Calculated properties

| Compound | Space group | System | Method | Remark | Result | lab value |
|---|---|---|---|---|---|---|
| Al1 Ni1 Pd1 Ti1 | P-6m2, no. 187 | (10-10) plane strained biaxially by +1% | DFT-PBEsol | - | elastic strain energy 2.273 meV/atom; mean in-plane stress σ_∥ (positive = tensile) 2.624 GPa | - |
| O8 P2 Rb1 Ta1 | C2/m, no. 12 | - | DFT-HSE06 | - | volume per atom 16.4 Å3/atom | - |
| Sr2Nb2O7 | Ima2 | - | a learned potential, harmonic, on a structure that the potential relaxed and DFT didn't | - | lowest Γ-point optical phonon frequency from a machine-learned potential (negative if imaginary) 55 cm⁻¹; maximum phonon frequency at Γ from a machine-learned interatomic potential (no NAC) 889 cm⁻¹; MLIP-predicted frequency of the softest cell-doubling mode (negative for an unstable mode) 52 cm⁻¹; frequency of the most unstable phonon mode with a machine-learned interatomic potential (negative, or 0 if all modes are stable) 0 cm⁻¹; highest phonon wavenumber calculated with a machine-learning force field 918 cm⁻¹; average vibrational frequency calculated with a machine-learned force field 337 cm⁻¹ | Sr2Nb2O7 (Cmc21): highest zone-centre phonon 864.9 cm⁻¹ (300 K, Raman scattering) |
| Dy2MgS4 | Fd-3m | - | HSE06, without spin-orbit coupling | 4f levels left out | theoretical photodiode band gap 2.70 eV | - |
| Sb3 Sc4 Se1 | Cmmm, no. 65 | - | DFT-r2SCAN | - | electron-phonon interaction constant λ_el-ph 0.19; percentage of the electron-phonon coupling constant λ from the three lowest branches 9 %; superconducting transition temperature 0.00 K; superconducting critical temperature T_c (anisotropic calculation) 0.00 K; Sommerfeld constant γ including the electron-phonon factor (1 + λ) 6.5 mJ/(K² mol of formula units); sum of the spin-up and spin-down DOS at the Fermi energy 0.29 per eV per atom | - |
| Ru2 Y3 Zn9 | Immm, no. 71 | - | DFT-r2SCAN | - | g(E_F) 0.61 per eV per atom | - |
| Mg2IrGa | P63/mmc | (0001) surface, slab: large | RPBE | - | RPBE adsorption energy of H -0.48 eV; energy of adsorption of CH3 (GGA-RPBE) 0.95 eV; DFT-RPBE adsorption energy of atomic hydrogen minus that of CH3 -1.43 eV | - |
| Ir4 Pd1 V5 | P4/mmm, no. 123 | - | DFT-r2SCAN | - | average Bader charge of V 1.14 e; average Bader charge of Ir -1.19 e; average Bader charge of Pd -0.93 e | - |
| Cr2 Ir1 N1 | R3m, no. 160 | - | DFT-r2SCAN | - | bulk elastic modulus 230 GPa | - |
| C14H13N3O3 | Cc, no. 9 | - | r2SCAN+rVV10 | - | shortest H–O bond length 1.01 Å; shortest H–N bond length 1.03 Å; shortest C–H bond length 1.08 Å; shortest C–O bond length 1.24 Å; shortest C–N bond length 1.29 Å; nearest-neighbour C–C distance 1.38 Å | - |
| Sb2 Sn5 | R-3m, no. 166 | start: r²SCAN | G0W0 from r2SCAN | - | hot-electron lifetime at 2 eV (G0W0) 9.4 fs; electron IMFP at 2 eV (G0W0) 13.3 nm; G0W0 hole lifetime at 2 eV 8.6 fs; hole IMFP at 2 eV (G0W0) 8.4 nm; electron IMFP at 5 eV (G0W0) 2.4 nm | - |
| ordered Mg0.25Cd0.75O | Cmmm, no. 65 | - | DFT-r2SCAN | - | mean Bader basin volume V_Bader of Mg 5.0 Å3; mean Bader basin volume V_Bader of Cd 13.6 Å3; mean Bader basin volume V_Bader of O 13.0 Å3 | - |